formula  space group  functional  remark  lattice thermal conductivity along a at 300 K by the Boltzmann equation in r2SCAN+U [W/(m K)]  lattice thermal conductivity along b at 300 K by the Boltzmann equation in r2SCAN+U [W/(m K)]  lattice thermal conductivity along c at 300 K by the Boltzmann equation in r2SCAN+U [W/(m K)]  lattice thermal conductivity in its best direction at 300 K by the Boltzmann equation in r2SCAN+U [W/(m K)]  mean lattice thermal conductivity with one isotope of each element at 300 K by the Boltzmann equation in r2SCAN+U [W/(m K)]  observed
NaCoO2  #33  r²SCAN+U  without scattering by spins  2.82  4.47  3.15  4.47  3.48  NaCoO2 (R-3m): thermal conductivity 37 W/(m K) (in the basal plane, 300 K)